| formula | space group | system | method | remark | result | experiment |
|---|---|---|---|---|---|---|
| Cr-jarosite KCr3(SO4)2(OH)6 | - | - | r²SCAN+U | - | bulk elastic modulus 58 GPa | - |
| NbMnNiBe3 | R3m | - | r²SCAN | - | mass per unit volume 6.03 g/cm^3; formation energy with respect to competing phases 30 meV per atom; cohesive energy 4.57 eV per atom; D(E_F) 0.49 per eV per atom | - |
| GeTcO4 | Cmcm | - | r²SCAN | - | mass per unit volume 5.48 g/cm^3; formation energy with respect to competing phases 175 meV per atom; cohesive energy 5.15 eV per atom | - |
| Ta2NiH | I4/mcm | - | r²SCAN | - | mass per unit volume 14.37 g/cm^3; formation energy with respect to competing phases 1 meV per atom; cohesive energy 5.98 eV per atom; D(E_F) 0.55 per eV per atom | - |
| BaCdSi | Imma | - | r²SCAN+rVV10 | - | mass per unit volume 5.43 g/cm^3; formation energy with respect to competing phases -8 meV per atom; cohesive energy 3.24 eV per atom; D(E_F) 0.47 per eV per atom | - |
| ordered K0.75Na0.25MgSb | I4mm | - | GGA-PBEsol | doubtful | low-frequency dielectric constant 14.7 | - |
| Tl2SnTe2 | P1 | no spin | r²SCAN+rVV10 | - | mass per unit volume 7.82 g/cm^3; cohesive energy 2.93 eV per atom | - |
| defect chalcopyrite CdIn2Se4 | I-4 | - | GGA-PBE | doubtful | low-frequency dielectric constant 11.3 | - |
| LaBi2Te3I3 | P31m | - | HSE06+D3 | - | heat of formation -0.81 eV per atom | - |
| cubic BAs | F-43m | at 6 GPa | GGA-PBE | - | VRH shear modulus G 132.9 GPa; isotropic Young's modulus in the Voigt–Reuss–Hill (VRH) scheme 310.7 GPa; elastic stiffness constant C11 295.8 GPa; elastic stiffness constant C12 86.57 GPa; elastic stiffness constant C44 156.0 GPa | BAs (F-43m) at ambient pressure: C11 291 GPa (single crystal, 295 K, picosecond interferometry), C12 76 GPa (single crystal, 295 K, picosecond interferometry), C44 173 GPa (single crystal, 295 K, picosecond interferometry); BAs (cubic, F-43m) at ambient pressure: Young's modulus 388 GPa (single crystal); BAs (zincblende, F-43m) at ambient pressure: shear modulus 128 GPa (single crystal, averaged) |
| Li2GaBO4 | Pc | - | r²SCAN | - | net magnetization 0.00 Bohr magnetons per atom | - |
| TiAgPt2 | P-6m2 | on the lattice of TiAgAl2 | LDA | - | electronic DOS in a window of about ±0.2 eV centered on the Fermi energy 0.935 states/eV per atom; average Fermi velocity 3.820 10⁵ m/s; maximum site-projected spin moment 0.000 Bohr magnetons | - |
| Na3Mn2OsO6 | Fddd | - | r²SCAN | the magnetic order is undecided | net magnetization 0.58 Bohr magnetons per atom | - |
| hcp Sc | - | -4.5% axial strain in the [0001] direction | GGA-PBEsol | - | electronic DOS in a window of about ±0.2 eV centered on the Fermi energy 1.730 states/eV per atom; average Fermi velocity 2.766 10⁵ m/s; orientationally averaged unscreened plasma frequency 4.236 eV; Drude ħω_p (ab-plane component) 3.454 eV; intraband plasma energy for polarisation parallel to the c axis 5.473 eV; mean ρ_0 × λ over crystal directions 8.480 10⁻¹⁶ Ω m² | - |
| BaPd2Ge2 | I4/mmm | - | r²SCAN | - | mass per unit volume 7.38 g/cm^3; cohesive energy 4.29 eV per atom; D(E_F) 0.55 per eV per atom | - |
| K4BeP2 | R-3m | - | PET-OMAD-S (machine-learned potential) | - | volume per atom 31.3 Å^3/atom | volume 32.36 Å³/atom (diffraction) |
| LuRuB2 | Pnma | - | r²SCAN | - | net magnetization 0.00 Bohr magnetons per atom | - |
| NaPtB | Pbam | wavelength: 633, thickness: 10 | GGA-PBEsol | - | lowest plasma energy ħω_p over all polarisations 2.97 eV; photon-energy span of the optically clear window above the lowest-lying plasmon mode 0.00 eV; spectral reflectance at 633 nm 15 %; −ε_1/ε_2 at 633 nm 0.00; L* 54; a* -2 | - |
| Pd2PtCdTl2 | Cmmm | - | r²SCAN | - | volume per atom 21.3 Å^3/atom | - |
| Ba2CrOsO6 | P-3m1 | - | r²SCAN+U | - | net magnetization 0.00 Bohr magnetons per atom | - |
| Cu2O containing 10^18.5 Na atoms/cm³, grown at 690 °C and anion richness 1 (0 = anion-poor, 1 = anion-rich) | - | - | r²SCAN | - | log10 of the compensating charge density in e/cm³ 14.62 | - |
| alpha-LiAlO2 | R-3m | +2.25% shear, axes [0001] and [1-100] | GGA-PBEsol | - | polycrystalline longitudinal sound velocity 9.246 km/s; shear sound speed (polycrystalline) 5.617 km/s; elastic Debye temperature θ_D 921.4 K | unstrained LiAlO2 (phase not stated): Debye temperature 676 K (calorimetric, low-temperature heat capacity) |
| gamma-MoC | P-6m2 | -0.75% axial strain in the [11-20] direction | GGA-PBEsol | - | electronic DOS in a window of about ±0.2 eV centered on the Fermi energy 0.207 states/eV per atom; average Fermi velocity 5.765 10⁵ m/s; orientationally averaged unscreened plasma frequency 4.280 eV; mean ρ_0 × λ over crystal directions 16.26 10⁻¹⁶ Ω m²; E_strain 1.054 meV per atom; longitudinal stress in uniaxial tension (+) or compression (−) -4.371 GPa | - |
| MgHgS2 | P-4m2 | -2% biaxial strain in the (001) plane | GGA-PBE | - | calculated lowest direct bandgap 1.076 eV | - |
| gugiaite (Ca2BeSi2O7) | - | - | r²SCAN | - | volume per atom 11.4 Å^3/atom | volume 11.50 Å³/atom (diffraction) |
| YH | P42/mmc | (101)-oriented surface | r²SCAN+rVV10 | - | surface energy per unit area 1.05 J m⁻² | - |
| Li2Mg2In | R3m | - | r²SCAN | - | volume per atom 19.7 Å^3/atom | - |
| ZrAu | Pm-3m | - | LDA | - | calculated bandgap 0.00 eV | - |
| NaBaIr4As4 | Cmmm | - | r²SCAN+rVV10 | - | ω_p (maximum over directions) 3.56 eV; plasma frequency anisotropy (ω_p,max − ω_p,min) 0.47 eV | - |
| ordered InSe0.5S0.5 | P-3m1 | ultrathin sheet, 1-layer slab | r²SCAN+D4 | - | cleavage energy 0.21 J m⁻² | - |
| InAlO3 | R-3c | - | HSE06@PBE | - | calculated lowest direct bandgap 3.701 eV | - |
| Cs2ZrCl6 | Fm-3m | - | GGA-PBE | - | mass per unit volume 3.03 g/cm^3; formation energy with respect to competing phases -132 meV per atom; cohesive energy 3.86 eV per atom | density 3.33 g/cm³ (cubic) |